First-principles data

Formula & Symmetry & System & experiment & Theory & Remark & Result \\
\hline
o-HfO$_{2}$ & Pca2$_{1}$ & Hf vacancy defect paired with a Si-on-Hf substitution & - & r²SCAN & the host may rearrange around Si_Hf–v_Hf(-2); v_Hf can rearrange into a lower defect & binding energy (Si$_{\mathrm{Hf}}^{0}$ + v$_{\mathrm{Hf}}^{-2}$ -> (Si$_{\mathrm{Hf}}$-v$_{\mathrm{Hf}}$)$^{-2}$, > 0 is attractive) 1.20 eV \\
YSc2Mg6 & P6/mmm & - & - & r²SCAN & - & 11 component of the elastic stiffness tensor in Voigt notation 102 GPa; 12 component of the elastic stiffness tensor in Voigt notation 20.8 GPa; 13 component of the elastic stiffness tensor in Voigt notation 19.5 GPa; 33 component of the elastic stiffness tensor in Voigt notation 78.5 GPa; 44 component of the elastic stiffness tensor in Voigt notation 18.7 GPa \\
Mg1 O5 Sn2 & C2/c & - & - & HSE06 & - & volume 11.9 Å³ per atom \\
α-Al$_{2}$O$_{3}$ & R$\bar{3}$c & La-on-Al substitution paired with a Hf-on-Al substitution & - & PBE0 & Hf_Al–La_Al(+3) may not be converged & (+3/+2) triple donor level above the valence band 0.45 eV \\
ordered Cs$_{0.5}$K$_{0.5}$GaBr$_{4}$ & R$\bar{3}$ & - & - & r²SCAN+rVV10 & - & absolute value of eQV_zz/h at the potassium nucleus 0.152 MHz; highest nuclear quadrupole resonance frequency of potassium 0.076 MHz; Ga-site V$_{zz}$ -0.72 ×10²¹ V/m²; EFG asymmetry parameter η at the Ga site 0.00; absolute value of eQV_zz/h at the gallium nucleus 2.97 MHz; highest nuclear quadrupole resonance frequency of gallium 1.49 MHz \\
ordered Al$_{1.5}$Ga$_{0.5}$CO & Fmm2 & +0.8% uniaxial strain along [010] & - & SCAN+rVV10 & - & volume 11.4 Å³ per atom \\
F6 Ru1 Y1 & R$\bar{3}$m & - & - & HSE06 & - & maximum site-projected spin moment 0.870 μ_B \\
As2 Mg1 O8 Zn2 & P2$_{1}$/c & - & - & r²SCAN & - & VB1–VB2 splitting 0.00 eV \\
LiPd6Si4 & P-6m2 & - & - & r²SCAN & - & Pd 4d projected DOS at the Fermi level (states/eV per Pd atom) 0.13; Si 3p projected DOS at the Fermi level (states/eV per Si atom) 0.30 \\
Hg1 In2 Se4 & I$\bar{4}$ & - & band gap = 1.58 eV (experimental column of Table 2) & HSE06 & - & calculated minimum direct energy gap 1.45 eV; calculated fundamental gap including spin–orbit effects 1.31 eV \\
Co3 W1 Zr2 & R$\bar{3}$m & - & - & r²SCAN & - & hydrostatic bulk modulus 149 GPa \\
La4 O4 Se3 & Amm2 & - & - & r²SCAN & - & La a-axis RMS displacement at 298 K 0.079 Å; root-mean-square displacement of lanthanum atoms along b at 298 K 0.071 Å; u$_{rms}$,∥c(La, 298 K) 0.080 Å; O a-axis RMS displacement at 298 K 0.085 Å; root-mean-square displacement of oxygen atoms along b at 298 K 0.080 Å; u$_{rms}$,∥c(O, 298 K) 0.097 Å \\